Crystal, Space group, System, Theory, Shear modulus [GPa], Young modulus [GPa], experimental value
scheelite-type HfSiO4, I41/a, -, r2SCAN meta-GGA, 123, 318, "HfSiO4 (I41/amd): Young's modulus 297 GPa (powder, nanoindentation)"
CoSiW, Cmcm, -, r2SCAN meta-GGA, 183.5, 459, -
EuSnZn, P63/mmc, -, r2SCAN meta-GGA, 31.9, 77, -
scheelite-type yttrium chromate(V), -, -, r2SCAN+U, 62, 164, -
PtTbZn, Pnma, -, DFT (PBE), 28.4, 78, -
Ir7Y2, R-3m, -, r2SCAN meta-GGA, 88, 234, -
MoO6Sc2, P321, -, r2SCAN+U, 71.1, 187, -
CuGeZr, Pnma, -, DFT (PBE), 71.5, 182, -
Ba2HgBi2, Ibam, -, r2SCAN+rVV10, 14, 37, -
CuGa3Lu3Ni2, P-62m, no spin, r2SCAN meta-GGA, 38, 102, -
BiRhS, P213, -, r2SCAN+rVV10, 69, 175, -
LiNaTe, P63/mmc, no spin, r2SCAN meta-GGA, 15, 37, -
LuRu2Si2, I4/mmm, -, DFT (PBE), 76.2, 197, -
RbCrTi3O8, P1, -, r2SCAN+rVV10, 36, 91, -
CoCsO4Sn, Pmmn, -, r2SCAN+rVV10, 35, 92, -
HfMgS3, Fddd, -, r2SCAN meta-GGA, 42.9, 105, -